HSE12 predicts that a (100) slab of TiZrO$_{4}$ in P$\bar{4}$2$_{1}$m, tetragonal (7.1 Å thick layer) has an E$_{vac}$ − E$_{VBM}$ of 8.95 eV.
AM05 gives a (010) slab of BiAgSr in Pnma, orthorhombic (9.9 Å thick layer) a workfunction of 3.07 eV.
r2SCAN gives Ti6Zn2CN in Fm-3m an average Bader volume per Ti atom of 11.3 Å3, an average Bader volume per Zn atom of 23.2 Å3, an average Bader volume per C atom of 13.6 Å3 and an average Bader volume per N atom of 11.8 Å3.
PBEsol gives GaZnMg in I4mm, tetragonal a volume per atom of 17.6 Å^3/atom.
r2SCAN gives rhombohedral Al4C3 in R-3m (+0.75% biaxial strain in the (11-20) plane) a volume per atom of 11.6 Å^3/atom. In the lab, unstrained Al4C3 (R-3m) shows a volume of 11.42 Å³/atom (diffraction).
r2SCAN gives Zn$_{3}$PdNi$_{2}$ in P4/mmm, tetragonal a G of 59.3 GPa, an elastic modulus (E) of 159 GPa, a negative ratio of transverse to axial strain of 0.34, a mass density of 9.40 g/cm^3, a bulk modulus of 167 GPa and a universal anisotropic index of 3.3.
r2SCAN+rVV10 predicts that Ta$_{3}$TeI$_{7}$ in P6$_{3}$mc, hexagonal has a m*$_{DOS}$ (electrons) of 1.2 m₀, an effective DOS N$_{c}$ (T = 300 K) of 3.4e+19 cm⁻³, a splitting between the lowest and second-lowest conduction bands of 0.24 eV, a m$_{h}$ of 8.9 m₀, a valence band DOS mass of 14 m₀ and a N$_{v}$ at room temperature of 1.3e+21 cm⁻³.
r2SCAN gives a Sr-on-Ba substitution (SrBa) in LaBaSi$_{2}$ in P2$_{1}$/m, monoclinic (sublattice concentration 1/8) a ΔE$_{sub}$ of 0.04 eV.
r2SCAN+rVV10 predicts that Al$_{6}$TlZr$_{6}$C$_{9}$Sb$_{2}$ in P$\bar{3}$m1, trigonal has a magnetic moment of 0.00 μB/atom.
r2SCAN with spin–orbit coupling gives holes in CdAlCl4 in P-1 (remark: The holes are so heavy that they may hop rather than move in bands, which the calculation assumes) a S at carrier concentration 1e+18 cm⁻³ and T = 600 K of 782 uV/K, a S at carrier concentration 1e+19 cm⁻³ and T = 600 K of 583 uV/K, a S at carrier concentration 1e+20 cm⁻³ and T = 600 K of 384 uV/K and a S at carrier concentration 1e+21 cm⁻³ and T = 600 K of 180 uV/K.
r2SCAN gives MnZrP in Pnma, orthorhombic a bulk modulus B$_{0}$ of 159 GPa.
r2SCAN+U predicts that WFeBa$_{2}$O$_{6}$ in Immm, orthorhombic has a magnetic moment of 0.00 μB/atom.